Formula & Space group & Case & Functional & Atomic volume [Å^3/atom] & expt. \\
\hline
hcp Cd & - & - & PET-OMAD-S (machine-learned potential) & 21.0 & volume 21.59 Å³/atom (diffraction) \\
fluorite-type NiSi$_2$ & - & P = 5 GPa & DFT (PBEsol) & 12.7 & NiSi2 (Fm-3m) at ambient pressure: volume 13.17 Å³/atom (diffraction) \\
RbCaIn$_2$P$_3$ & P4$_2$/mmc & - & DFT (r2SCAN) & 30.2 & - \\
pyrochlore Hf$_2$Pr$_2$O$_7$ & - & - & DFT (r2SCAN) & 14.0 & - \\
WC-type NbN & P-6m2 & at 4.5 GPa & DFT (PBEsol) & 10.5 & NbN (P-6m2) at ambient pressure: volume 10.44 Å³/atom (diffraction) \\
AgHgAlSe3 & C2221 & - & r2SCAN+D4 & 25.4 & - \\
inverse trirutile Cr$_2$TeO$_6$ & - & - & DFT (PBE) & 10.7 & volume 10.35 Å³/atom (diffraction) \\
Na2Li & I4/mcm & - & SevenNet-0 (machine-learned potential) & 32.7 & - \\
PtZrGe & No. 216 & - & DFT (PBEsol) & 19.2 & PtZrGe (Pnma): volume 16.91 Å³/atom (295 K, diffraction) \\
Ca2Cd2P2Te & R-3m & - & r2SCAN+rVV10 & 24.7 & - \\
SnHSI & C2/m & - & optB86b-vdW & 25.0 & - \\
KAsF6 & P-3 & - & r2SCAN+rVV10 & 16.5 & KAsF6 (R-3): volume 14.17 Å³/atom (291 K, diffraction) \\
YSeI & No. 59 & - & HSE06+D3 & 32.9 & - \\
Zn$_2$CdS$_3$ & No. 119 & - & Stillinger-Weber (force field) & 21.3 & - \\
Ba$_2$CsBr$_4$Cl & No. 140 & - & r2SCAN+rVV10 & 35.4 & - \\
B2 LaMg & - & uniaxial strain ε = +2% along [001] & DFT (PBEsol) & 30.0 & unstrained LaMg (Pm-3m): volume 31.17 Å³/atom (diffraction) \\
AlSc$_3$O$_6$ & No. 148 & - & DFT (r2SCAN) & 11.0 & - \\
ordered InTe$_{0.5}$Se$_{0.5}$ & No. 160 & - & PBE+D4 & 32.0 & - \\
rutile-type RuO$_2$ & - & - & DFT (r2SCAN) & 10.4 & volume 10.45 Å³/atom (diffraction) \\
CuNa$_2$Sb & No. 63 & - & HSEsol & 24.1 & - \\
MgLu$_2$Po$_4$ & No. 10 & - & r2SCAN+rVV10 & 32.9 & - \\
BaSn$_4$O$_8$B$_2$ & No. 2 & - & DFT (r2SCAN) & 19.2 & - \\
PdSr$_2$ & No. 139 & - & DFT (PBE) & 35.1 & - \\
TiO(SO4) & P212121 & - & r2SCAN+rVV10 & 12.9 & TiO(SO4) (Pnma): volume 12.95 Å³/atom (298 K, diffraction) \\
Be$_2$RbSb$_2$ & No. 139 & - & r2SCAN+rVV10 & 24.5 & - \\
ordered Ge$_{0.25}$Si$_{0.75}$ & No. 115 & - & DFT (PBE) & 21.3 & - \\
Pd$_2$MnLiO$_6$ & No. 12 & - & r2SCAN+U & 11.4 & - \\
SnRh$_2$Lu & No. 225 & - & DFT (r2SCAN) & 17.5 & - \\
Ni$_2$B & No. 140 & - & DFT (PBEsol) & 8.5 & volume 8.82 Å³/atom (diffraction) \\
ZrGeTe$_3$ & No. 148 & - & r2SCAN+rVV10 & 30.7 & - \\
VLiTe$_2$ & No. 164 & - & DFT (PBE) & 23.2 & - \\
quadruple perovskite Fe$_4$Cu$_3$NdO$_{12}$ & - & - & r2SCAN+U & 10.1 & volume 10.06 Å³/atom (100 K, diffraction) \\